Formula; Symmetry; System; Functional; Remark; Result; lab value
Na2CaUCl8; P2/m; -; hybrid DFT (HSE06); -; calculated least direct gap 3.26 eV; -
Zr3Zn2Ga intermetallic; Cmmm, orthorhombic; -; DFT (r2SCAN); -; "elastic constant (C11) 173 GPa; elastic constant (C12) 58.8 GPa; elastic constant (C13) 101 GPa; elastic constant (C22) 162 GPa; elastic constant (C23) 108 GPa; elastic constant (C33) 134 GPa"; -
CaInO2Cl; C2/m, monoclinic; -; DFT (PBEsol); -; "calculated widest gap near the Fermi level 2.859 eV; calculated gap between filled and empty levels 2.859 eV"; -
Na2PaBr6; P-31c; -; r²SCAN+rVV10; -; "other spins edge below the valence band top 2.40 eV; other spins edge above the conduction band bottom 0.38 eV"; -
cubic HoTe(100)/hexagonal CdS(10-10) junction; -; -; r²SCAN+rVV10; this method failed a lab check: work of separation; work of separation 0.85 J/m²; -
C9H7FO; P-1, triclinic; -; r²SCAN+rVV10; -; "electrons per atom (filled shells, F 2p) 5.3; band centre from the valence band top (filled shells, F 2p) -5.88 eV"; -
strontium indium germanide Sr3In2Ge; Cmcm, orthorhombic; (041)-oriented surface; r²SCAN+rVV10; -; surface energy 0.64 J/m2; -
Ti3V3Ga2; R32; -; DFT (r2SCAN); -; "field gradient Vzz (Ti) 3.67 ×10²¹ V/m²; field gradient's asymmetry (Ti) 0.13; quadrupole coupling size (Ti) 21.9 MHz; highest NQR line (Ti) 4.69 MHz; field gradient Vzz (V) 3.62 ×10²¹ V/m²; field gradient's asymmetry (V) 0.36"; -
clinoenstatite-type magnesium metagermanate; -; Nd atom occupying a Mg lattice site, Wyckoff site 4e at 0, 0.73, 0.25, growth conditions giving the lowest defect formation energy; r²SCAN with HSE06 band edges; further charges may be stable; formation energy with Fermi level in mid gap 0.91 eV; -
La3Pd4In2 intermetallic; C2/m, monoclinic; -; DFT (r2SCAN); -; elastic constant (C46) 1.5 GPa; -
BaMg2P2O8(10-11) slab; P-3, trigonal; t_film = 8.0 Å; DFT (r2SCAN); -; surface energy 0.47 J/m2; -
Cu2Se3; Cmcm; +2.4% biaxial strain in the (010) plane, other dimensions held; DFT-LDA; -; calculated band gap 0.00 eV; -
Bi2Cu2O2SeS; P4mm, tetragonal; -; hybrid DFT (HSE06); -; calculated band gap 1.26 eV; BiCuOS0.5Se0.5 (alloy, P4/nmm): band gap = 0.89 eV (infrared diffuse reflectance)
NpOS; P4/nmm, tetragonal; -; DFT (r2SCAN); -; largest spin moment on one atom 3.131 μB; -
titanium manganese iridium silicide TiMnIrSi; F-43m, cubic; at a temperature of 300 K; DFT (r2SCAN); -; "lattice thermal conductivity 18 W/(m K); isotopically pure lattice thermal conductivity 18 W/(m K); lattice thermal conductivity in 100 nm grains 11 W/(m K); lattice thermal diffusivity 6.1 mm²/s; isochoric heat capacity 2.87 MJ/(m³ K); heat capacity weighted anharmonic linewidth percent of frequency 0.48"; -
cesium indium telluride CsInTe2; I-42d, tetragonal; -; DFT (r2SCAN); -; volume 44.3 Å³/atom; CsInTe2 (C2/c): volume = 42.56 Å³/atom (293 K, diffraction)